Q: What does r2SCAN meta-GGA give for CdAg₃F₆ in P2₁/c, monoclinic?
A: The cell volume per atom is 14.8 Å³ per atom.

Task: estimate the r2SCAN meta-GGA result for Zr4GaPb2N2 in P3m1.
Answer: cell volume per atom 18.6 Å³ per atom

Q: What does r2SCAN meta-GGA give for SrPdTl2 in Cmcm?
A: The cell volume per atom is 25.8 Å³ per atom.
When SrPdTl2 (Cmcm) is measured, the volume is 25.20 Å³/atom (273 K, diffraction).

Q: What does SevenNet-0 (machine-learned potential) give for BeLi₂SiTe₄ in C2, monoclinic?
A: The cell volume per atom is 27.8 Å³ per atom.

Task: estimate the vdW-DF2 result for MoWTaHf in Pmmm, orthorhombic.
Answer: cell volume per atom 18.7 Å³ per atom

Task: estimate the PET-OMat-S+D3(BJ) (machine-learned potential) result for SiC in Imm2, orthorhombic (+3% biaxial strain parallel to (001)).
Answer: cell volume per atom 11.7 Å³ per atom
Measurements on unstrained SiC (24-layer polytype, R3m) find a volume of 10.37 Å³/atom (diffraction).

Task: estimate the MACE-MPA-0 (machine-learned potential) result for Al₂NbZr₃C₂ in P3m1, trigonal.
Answer: cell volume per atom 16.6 Å³ per atom

Q: What does r2SCAN meta-GGA give for SnPb₄Se₂Te₃ in R3m, rhombohedral (external pressure of 1 GPa)?
A: The cell volume per atom is 31.5 Å³ per atom.

Task: estimate the r2SCAN meta-GGA result for VSbO₄ in P2₁/c, monoclinic.
Answer: cell volume per atom 11.0 Å³ per atom

Q: What does HSE06 hybrid DFT give for ZnCd2HgS4 in I-42m?
A: The cell volume per atom is 24.1 Å³ per atom.

Task: estimate the HSE06 hybrid DFT result for SnFBr in P4/nmm, tetragonal.
Answer: cell volume per atom 23.0 Å³ per atom

Task: estimate the DFT (PBEsol) result for BiSnAu in P4̄3m, cubic.
Answer: cell volume per atom 26.5 Å³ per atom

Q: What does DFT (PBEsol) give for SrSeO₄ in I4₁/a, tetragonal (-1.5% biaxial strain parallel to (001))?
A: The cell volume per atom is 13.5 Å³ per atom.
Measurements on unstrained SrSeO4 (P21/c) find a volume of 14.52 Å³/atom (diffraction).

Task: estimate the r2SCAN meta-GGA result for LiLuOSe in P4/nmm.
Answer: cell volume per atom 16.2 Å³ per atom

Q: What does PBE0 give for LiAg2NbSe3S in Cm?
A: The cell volume per atom is 30.0 Å³ per atom.

Q: What does PET-OMat-S (machine-learned potential) give for ordered PbSe₀.₈Te₀.₂ in Immm, orthorhombic?
A: The cell volume per atom is 31.1 Å³ per atom.

Q: What does PET-OMAD-S (machine-learned potential) give for PdZrSi in P6̄m2, hexagonal?
A: The cell volume per atom is 16.4 Å³ per atom.

Q: What does r²SCAN+U give for NaMnSi2O6 in C2/c?
A: The cell volume per atom is 10.6 Å³ per atom.
In experiments on NaMnSi2O6 (C2/c), the volume is 10.60 Å³/atom (diffraction).

Task: estimate the r²SCAN+rVV10 result for HfU₂K₂S₆ in C2/m, monoclinic.
Answer: cell volume per atom 27.3 Å³ per atom

Q: What does GFN1-xTB (tight binding) give for ordered Si₀.₅Ge₀.₅ in P4̄m2, tetragonal?
A: The cell volume per atom is 23.1 Å³ per atom.

Task: estimate the r2SCAN meta-GGA result for VRh₂Si in I4/mmm, tetragonal.
Answer: cell volume per atom 13.1 Å³ per atom

Q: What does r2SCAN meta-GGA give for SnCdLi₂ in F4̄3m, cubic?
A: The cell volume per atom is 19.4 Å³ per atom.

Task: estimate the r2SCAN meta-GGA result for YFeCd5 in P4/mmm (remark: not the ground state).
Answer: cell volume per atom 22.4 Å³ per atom

Task: estimate the r2SCAN meta-GGA result for K₂ClF₆ in C2/m, monoclinic.
Answer: cell volume per atom 15.0 Å³ per atom

Task: estimate the HSE06 hybrid DFT result for CsBaBiUO7 in Imma.
Answer: cell volume per atom 17.2 Å³ per atom

Task: estimate the r²SCAN+U result for MnHgTe₃O₁₂ in R3̄, rhombohedral.
Answer: cell volume per atom 11.8 Å³ per atom

Q: What does r2SCAN meta-GGA give for RhZr₂Mg in P4mm, tetragonal (external pressure of 3 GPa)?
A: The cell volume per atom is 19.1 Å³ per atom.

Task: estimate the r²SCAN+D3(BJ) result for D022 VPt3 in I4/mmm (-0.75% uniaxial strain along [110]).
Answer: cell volume per atom 14.5 Å³ per atom
As measured, unstrained VPt3 (I4/mmm) has a volume of 14.36 Å³/atom (diffraction).

Q: What does r²SCAN+rVV10 give for TaCuPS₅ in P1̄, triclinic?
A: The cell volume per atom is 21.1 Å³ per atom.

Q: What does r2SCAN meta-GGA give for Ru₄TaSc₃ in Im3̄m, cubic?
A: The cell volume per atom is 16.0 Å³ per atom.

Q: What does r2SCAN meta-GGA give for Y₂Se₂Te in Immm, orthorhombic?
A: The cell volume per atom is 32.2 Å³ per atom.

Q: What does r²SCAN+rVV10 give for Bi₃S₄ in C2/m, monoclinic?
A: The cell volume per atom is 27.7 Å³ per atom.